According to DFT-HSE06, MgZnHg4Te6 [Cm] has a computed band gap of 0.74 eV.
According to DFT-HSE06, Rb2TlSb [P21/m] has a computed band gap of 0.89 eV.
At the DFT-HSE06 level, NbMoSe4 [P-6m2] shows a computed band gap of 0.17 eV.
According to TM, RuFe8 [I4/mmm] has a computed band gap of 0.00 eV.
At the DFT-HSE06 level, Be(NO3)2·4H2O [I-42d] shows a computed band gap of 5.68 eV.
According to DFT-HSE06, CsRb3Ir4Ta4O24 [C2] has a computed band gap of 1.70 eV.
According to DFT-HSE06, Na2PdO3 [C2/m] has a computed band gap of 2.75 eV.
At the DFT-PBEsol level, Y2AlSi2 [Immm] ((001) plane strained biaxially by -1%) shows a computed band gap of 0.00 eV.
According to optB88-vdW, cubic magnesium peroxide ((001) plane strained biaxially by -0.5%) has a computed band gap of 3.76 eV. Measurements on MgO2 (Pa-3) find an optical gap of 4.41 eV (nanostructure, UV-Vis absorption).
At the DFT-HSE06 level, C13H12Br2N2OZn [P-1] shows a computed band gap of 3.26 eV.
According to DFT-r2SCAN, Ca3Rh2As2 [Pbcm] has a computed band gap of 0.00 eV.
According to DFT-HSE06, Y3ReO8 [P21/c] has a computed band gap of 3.02 eV.